formula  space group  method  result  lab value
rhombohedral Ba₂Pd₆InP  R3̄m  DFT-r2SCAN  E_hull 20 meV atom⁻¹; E_coh 4.17 eV per atom; DOS at the Fermi level 0.13 per eV per atom; band-structure Sommerfeld coefficient γ_band 3.0 mJ/(mol K²); ρ 7.87 g/cm³  -
MgAg4Zn5  P4/mmm  DFT-r2SCAN  E_hull 46 meV atom⁻¹; E_coh 2.10 eV per atom; DOS at the Fermi level 0.23 per eV per atom; band-structure Sommerfeld coefficient γ_band 5.3 mJ/(mol K²); ρ 8.23 g/cm³  -
orthorhombic Sc₆Ir₅Pd  Cmmm  DFT-r2SCAN  E_hull 4 meV atom⁻¹; E_coh 6.41 eV per atom; DOS at the Fermi level 0.33 per eV per atom; band-structure Sommerfeld coefficient γ_band 9.2 mJ/(mol K²); ρ 11.04 g/cm³; DFT+SOC formation energy -1.070 eV per atom  -
orthorhombic YPd₂Zn₁₀  Fmmm  DFT-r2SCAN  E_hull 68 meV atom⁻¹; E_coh 2.40 eV per atom; DOS at the Fermi level 0.42 per eV per atom; band-structure Sommerfeld coefficient γ_band 12.9 mJ/(mol K²); ρ 7.86 g/cm³  -
tetragonal Mg₂NbIr₅B₂  P4/mbm  DFT-r2SCAN  E_hull 62 meV atom⁻¹; E_coh 6.33 eV per atom; DOS at the Fermi level 0.28 per eV per atom; band-structure Sommerfeld coefficient γ_band 6.7 mJ/(mol K²); ρ 13.73 g/cm³; DFT+SOC formation energy -0.526 eV per atom  -
rhombohedral Ca₃Ni₇Ga₂  R3̄m  DFT-r2SCAN  E_hull 9 meV atom⁻¹; E_coh 3.99 eV per atom; DOS at the Fermi level 0.61 per eV per atom; band-structure Sommerfeld coefficient γ_band 17.4 mJ/(mol K²); ρ 6.20 g/cm³  -
tetragonal V₂ReRu  P4/mmm  DFT-r2SCAN  E_hull 5 meV atom⁻¹; E_coh 6.18 eV per atom; DOS at the Fermi level 0.84 per eV per atom; band-structure Sommerfeld coefficient γ_band 7.88 mJ/(mol K²); ρ 11.88 g/cm³; DFT+SOC formation energy -0.367 eV per atom  -
orthorhombic Ru₂PdGa₃  Cmmm  DFT-r2SCAN  E_hull 0.0 meV atom⁻¹; E_coh 4.70 eV per atom; DOS at the Fermi level 0.20 per eV per atom; band-structure Sommerfeld coefficient γ_band 2.88 mJ/(mol K²); ρ 10.45 g/cm³  -
monoclinic Ba₅SrAu₄  C2/m  DFT-r2SCAN  E_hull 29 meV atom⁻¹; E_coh 3.20 eV per atom; DOS at the Fermi level 0.65 per eV per atom; band-structure Sommerfeld coefficient γ_band 15.4 mJ/(mol K²); ρ 6.00 g/cm³; DFT+SOC formation energy -0.629 eV per atom  -
monoclinic Ni₅Pd₇  C2/m  DFT-r2SCAN  E_hull 32 meV atom⁻¹; E_coh 4.32 eV per atom; DOS at the Fermi level 0.79 per eV per atom; band-structure Sommerfeld coefficient γ_band 22.2 mJ/(mol K²); ρ 10.72 g/cm³  -
trigonal Zr₁₀GeSb₆  P3̄1m  DFT-r2SCAN  E_hull 0.0 meV atom⁻¹; E_coh 5.35 eV per atom; DOS at the Fermi level 0.59 per eV per atom; band-structure Sommerfeld coefficient γ_band 23.6 mJ/(mol K²); ρ 7.68 g/cm³; DFT+SOC formation energy -0.876 eV per atom  -
tetragonal TaPd₁₂In₃  P4/mmm  DFT-r2SCAN  E_hull 7 meV atom⁻¹; E_coh 4.54 eV per atom; DOS at the Fermi level 0.34 per eV per atom; band-structure Sommerfeld coefficient γ_band 13.0 mJ/(mol K²); ρ 11.85 g/cm³; DFT+SOC formation energy -0.515 eV per atom  -
orthorhombic V₃W  Immm  DFT-r2SCAN  E_hull 4 meV atom⁻¹; E_coh 5.54 eV per atom; DOS at the Fermi level 1.27 per eV per atom; band-structure Sommerfeld coefficient γ_band 11.96 mJ/(mol K²); ρ 10.05 g/cm³; DFT+SOC formation energy -0.039 eV per atom  -
orthorhombic SrRh₂Si  Pmmn  DFT-r2SCAN  E_hull 94 meV atom⁻¹; E_coh 5.02 eV per atom; DOS at the Fermi level 0.41 per eV per atom; band-structure Sommerfeld coefficient γ_band 3.84 mJ/(mol K²); ρ 6.82 g/cm³  -
monoclinic Sr₅IrAg  C2/c  DFT-r2SCAN  E_hull 78 meV atom⁻¹; E_coh 2.85 eV per atom; DOS at the Fermi level 0.56 per eV per atom; band-structure Sommerfeld coefficient γ_band 9.31 mJ/(mol K²); ρ 3.96 g/cm³; DFT+SOC formation energy -0.120 eV per atom  -
rhombohedral YCmO₄  R3̄m  DFT-r2SCAN  E_hull 67 meV atom⁻¹; E_coh 6.27 eV per atom; DOS at the Fermi level 0.67 per eV per atom; band-structure Sommerfeld coefficient γ_band 1.89 ×10⁻⁴ k_B/K per atom; ρ 8.60 g/cm³; M_tot 5 μB per formula unit  -
cubic Cs₂HgTeBr₆  Fm3̄m  r2SCAN+rVV10  E_hull 95 meV atom⁻¹; E_coh 2.44 eV per atom; DOS at the Fermi level 0.03 per eV per atom; band-structure Sommerfeld coefficient γ_band 0.8 mJ/(mol K²); ρ 4.81 g/cm³; DFT+SOC formation energy -1.068 eV per atom  -
tetragonal Ca₂AgZn₃Ge₄  P4̄m2  DFT-r2SCAN  E_hull 40 meV atom⁻¹; E_coh 3.04 eV per atom; DOS at the Fermi level 0.25 per eV per atom; band-structure Sommerfeld coefficient γ_band 6.0 mJ/(mol K²); ρ 5.75 g/cm³  -
tetragonal Hf₃NbRh₂  P4/mmm  DFT-r2SCAN  E_hull 26 meV atom⁻¹; E_coh 6.68 eV per atom; DOS at the Fermi level 0.64 per eV per atom; band-structure Sommerfeld coefficient γ_band 9.06 mJ/(mol K²); ρ 12.8 g/cm³; DFT+SOC formation energy -0.623 eV per atom  -
orthorhombic YSn₃  Amm2  DFT-r2SCAN  E_hull 118 meV atom⁻¹; E_coh 3.84 eV per atom; DOS at the Fermi level 0.45 per eV per atom; band-structure Sommerfeld coefficient γ_band 4.20 mJ/(mol K²); ρ 6.84 g/cm³; DFT+SOC formation energy -0.363 eV per atom  YSn3 (Pm-3m): formation enthalpy -209.2 kJ/mol (calorimetry)
hexagonal LaRhCu  P6̄m2  DFT-r2SCAN  E_hull 116 meV atom⁻¹; E_coh 4.87 eV per atom; DOS at the Fermi level 0.56 per eV per atom; band-structure Sommerfeld coefficient γ_band 3.99 mJ/(mol K²); ρ 8.06 g/cm³  -
monoclinic La₃YMg  C2/m  DFT-r2SCAN  E_hull 46 meV atom⁻¹; E_coh 3.54 eV per atom; DOS at the Fermi level 1.09 per eV per atom; band-structure Sommerfeld coefficient γ_band 12.80 mJ/(mol K²); ρ 5.10 g/cm³  -
orthorhombic La₃ScIn₂  Cmmm  DFT-r2SCAN  E_hull 71 meV atom⁻¹; E_coh 3.86 eV per atom; DOS at the Fermi level 0.89 per eV per atom; band-structure Sommerfeld coefficient γ_band 12.66 mJ/(mol K²); ρ 6.22 g/cm³  -
tetragonal MgZnAl₂  I4̄m2  DFT-r2SCAN  E_hull 90 meV atom⁻¹; E_coh 2.57 eV per atom; DOS at the Fermi level 0.35 per eV per atom; band-structure Sommerfeld coefficient γ_band 3.32 mJ/(mol K²); ρ 3.53 g/cm³  -
rhombohedral SnNbSe₂  R3̄m  DFT-r2SCAN  E_hull 130 meV atom⁻¹; E_coh 4.34 eV per atom; DOS at the Fermi level 0.38 per eV per atom; band-structure Sommerfeld coefficient γ_band 3.64 mJ/(mol K²); ρ 6.41 g/cm³; DFT+SOC formation energy -0.647 eV per atom  -
NbFeCoGa  F-43m  DFT-r2SCAN  E_hull 86 meV atom⁻¹; E_coh 4.90 eV per atom; DOS at the Fermi level 0.32 per eV per atom; band-structure Sommerfeld coefficient γ_band 3.04 mJ/(mol K²); ρ 8.73 g/cm³  -
orthorhombic Zr₃Ta  Cmcm  DFT-r2SCAN  E_hull 126 meV atom⁻¹; E_coh 6.13 eV per atom; DOS at the Fermi level 0.83 per eV per atom; band-structure Sommerfeld coefficient γ_band 7.80 mJ/(mol K²); ρ 8.63 g/cm³; DFT+SOC formation energy 0.123 eV per atom  -
RhPt2  P-3m1  DFT-r2SCAN  E_hull 17 meV atom⁻¹; E_coh 5.61 eV per atom; DOS at the Fermi level 1.17 per eV per atom; band-structure Sommerfeld coefficient γ_band 8.25 mJ/(mol K²); ρ 18.31 g/cm³; DFT+SOC formation energy -0.012 eV per atom  -
tetragonal Ti₂Pd₅Cu  I4/mmm  DFT-r2SCAN  E_hull 73 meV atom⁻¹; E_coh 4.74 eV per atom; DOS at the Fermi level 0.64 per eV per atom; band-structure Sommerfeld coefficient γ_band 12.08 mJ/(mol K²); ρ 9.89 g/cm³  -
orthorhombic CaLaRh₂Al₄  Amm2  DFT-r2SCAN  E_hull 6 meV atom⁻¹; E_coh 4.69 eV per atom; DOS at the Fermi level 0.40 per eV per atom; band-structure Sommerfeld coefficient γ_band 7.60 mJ/(mol K²); ρ 5.08 g/cm³  -
Zr4Al2CN  P-3m1  DFT-r2SCAN  E_hull 77 meV atom⁻¹; E_coh 6.26 eV per atom; DOS at the Fermi level 0.43 per eV per atom; band-structure Sommerfeld coefficient γ_band 8.08 mJ/(mol K²); ρ 5.47 g/cm³  -
monoclinic RhTh₄Te₂Se  P2/m  r2SCAN+rVV10  E_hull 0.0 meV atom⁻¹; E_coh 6.20 eV per atom; DOS at the Fermi level 0.63 per eV per atom; band-structure Sommerfeld coefficient γ_band 11.92 mJ/(mol K²); ρ 9.78 g/cm³; DFT+SOC formation energy -1.325 eV per atom  -